With HSE06, we obtain for V₇HfGd₇SiO₃₂ [Cm, monoclinic] a cell volume per atom of 13.3 A^3/atom.

With r2SCAN, we obtain for CoTa₈Si₃ [P4/nnc, tetragonal] a cell volume per atom of 15.9 A^3/atom.

Calculations on CdSn₃O₄ [R3̄m, rhombohedral] with PBEsol yield a cell volume per atom of 15.3 A^3/atom.

With PBEsol, we obtain for CaB₂HfO₆ [R3̄c, rhombohedral] (-3.6% biaxial strain in the (0001) plane) a cell volume per atom of 10.9 A^3/atom.

Calculations on LaTaGe [P4/nmm] with r2SCAN+SOC yield a cell volume per atom of 23.5 A^3/atom.

Calculations on NiAuMn [I4mm, tetragonal] with PET-OMat-S (machine-learned potential) (remark: not the ground state) yield a cell volume per atom of 14.1 A^3/atom.

With r2SCAN, we obtain for SnAlCuS₄ [Imma, orthorhombic] a cell volume per atom of 19.0 A^3/atom.

With r2SCAN+U, we obtain for RhMn₃Li₂O₈ [C2/m, monoclinic] a cell volume per atom of 10.2 A^3/atom.

Calculations on NaKRbP [P6₃mc, hexagonal] with PBEsol yield a cell volume per atom of 31.4 A^3/atom.

Calculations on LaZrSb2 [R-3m] with r2SCAN+rVV10 yield a cell volume per atom of 29.1 A^3/atom.

Calculations on Y2Ga2GeSi [Amm2] with r2SCAN yield a cell volume per atom of 20.1 A^3/atom.

With LDA, we obtain for ScPdGa5 [P4/mmm] a cell volume per atom of 16.4 A^3/atom.

Calculations on orthorhombic Cu₂GeSe₃ [Imm2, orthorhombic] with r2SCAN yield a cell volume per atom of 21.6 A^3/atom. Experimentally, Cu2GeSe3 (Cc) has a volume of 21.48 Å³/atom (293 K, diffraction).

Calculations on Al₂CaC₂ [P3̄m1, trigonal] with r2SCAN yield a cell volume per atom of 13.0 A^3/atom.

With r2SCAN, we obtain for Nb₄CrS₈ [P6₃/mmc, hexagonal] a cell volume per atom of 18.0 A^3/atom.

Calculations on Zr3Pd2PtIn3 [P-62m] with r2SCAN yield a cell volume per atom of 19.6 A^3/atom.